| Compound | Symmetry | Case | measured | Theory | Remark | Work function [eV] |
|---|---|---|---|---|---|---|
| WZnN2 | P63mc, hexagonal | (10-11) facet, terminated by W over Zn | - | r²SCAN | - | 4.1 |
| TcAg2Br6 | R-3, rhombohedral | ultrathin sheet, 2 layers | - | HSE06 | doubtful: the cells may be in different spin or electronic states, so their differences needn't come from the stated change | 6.4 |
| hexagonal C40 TiSi2 | - | (0001) facet, terminated by TiSi2 over TiSi2 | TiSi2 (Fddd): work function = 4.53 eV (photoemission in ultrahigh vacuum) | r²SCAN | - | 3.8 |
| MoW | Cmmm, orthorhombic | (001) facet, terminated by W over Mo | - | r²SCAN | - | 4.9 |